Crystal & Symmetry & System & Method & Result & experiment \\
\hline
Na2NpSnSe4 & P2/m & - & r2SCAN+rVV10 & Np spin moment magnitude (with SOC) 2.96 μB & - \\
C8H9N3O2S2 & P-1 & - & r2SCAN+rVV10 shifted to the HSE06 gap & direct absorption onset at α = 1 μm⁻¹ 3.66 eV; theoretical energy difference ΔE (absorption onset minus band gap) 0.13 eV; direct absorption onset at α = 10 μm⁻¹ 3.81 eV; 589 nm absorption coefficient due to k-conserving transitions 0.00 per μm; ideal solar cell efficiency for a 0.5 μm thick absorber with direct absorption only 0.7 % & - \\
CdBe2Se3 & Fdd2 & - & DFT-r2SCAN & elastic stiffness C44 45.5 GPa; elastic stiffness C55 45.1 GPa; elastic stiffness C66 25.4 GPa & - \\
Dy3GaO6 & Cmc21 & at 600 K & DFT-r2SCAN & cubic-to-harmonic force ratio in percent at classical thermal displacements 22; percentage of the inverse lifetime of heat-carrying phonons due to four-phonon collisions 10; percentage of lattice thermal conductivity from wave-like tunnelling 17 & - \\
Ba2HfZrP4 & P2/m & - & DFT-HSE06 & E_form -1.3 eV per atom & - \\
ScInN2 & P-4m2 & - & DFT-r2SCAN & lattice parameter a 3.515 Å; cell parameter along the c axis 4.881 Å; ρ_calc 5.172 g/cm³; mean NN distance 2.123 Å; shortest center-to-vertex distance in the N coordination polyhedron 2.106 Å; maximum distance from N to its first-shell neighbors 2.174 Å & - \\
ZrIrAs & Imm2 & - & DFT-r2SCAN & Zr 4d orbital occupancy per atom 3.1; occupied Zr 4d band centre relative to E_F -2.78 eV; Ir 5d orbital occupancy per atom 7.9; occupied Ir 5d band centre relative to E_F -3.36 eV; As 4s orbital occupancy per atom 1.5; occupied As 4s band centre relative to E_F -12.51 eV & - \\
Ca5MgAu6 & Immm & - & DFT-r2SCAN & elastic stiffness C11 88.9 GPa; elastic stiffness C12 39.9 GPa; elastic stiffness C13 40.8 GPa; elastic stiffness C22 79.4 GPa; elastic stiffness C23 54.5 GPa; elastic stiffness C33 85.7 GPa & - \\
La5PdSe4 & I4/mmm & - & phonons alone in r2SCAN, at 300 K & conduction-electron mean free path at room temperature calculated with r2SCAN plus any correction for spin-orbit interaction 4.3 nm; r2SCAN electron-phonon resistivity at room temperature, SOC-corrected where applicable 61.98 uOhm cm & - \\
BaPt2Zn4 & P42/mnm & (100) surface, 3.9 Å film & DFT (LDA) & electronic density of states near the Fermi level (within about 0.2 eV) 0.254 states/eV per atom & - \\
zinc-blende InSb & F-43m & - & revPBE & elastic constant C33 50.7 GPa; elastic constant C44 24.7 GPa; elastic constant C66 24.7 GPa & C44 = 30.2 GPa (single crystal, 300 K) \\
Pu2TiF8 & C2/m & - & DFT-HSE06 & theoretical band-gap energy 0.5 eV & - \\
Sr2NiWO6 & I4/m & - & r2SCAN+U & Sr-projected mean phonon frequency 127 cm-1; Ni-projected mean phonon frequency 228 cm-1; W-projected mean phonon frequency 199 cm-1; O-projected mean phonon frequency 424 cm-1 & - \\
Zn4Ga3Al & C2/m & - & DFT-r2SCAN & G-modulus 27.3 GPa; Young's modulus 72.3 GPa; Poisson ratio 0.32; ρ_calc 6.07 g/cm³; bulk modulus under hydrostatic loading 64.8 GPa; universal anisotropy index A^U 1.0 & - \\
RuC3O3Br2 & C2/m & - & DFT-r2SCAN & band gap E_g neglecting spin-orbit coupling (r2SCAN) 2.58 eV & - \\
Ga2TeSeS & Cc & at 600 K & r2SCAN+rVV10 & median mean free path Λ of thermal energy carriers 34 nm; median heat-carrier speed 1.9 km/s; τ_median of heat-conducting phonons 16 ps & - \\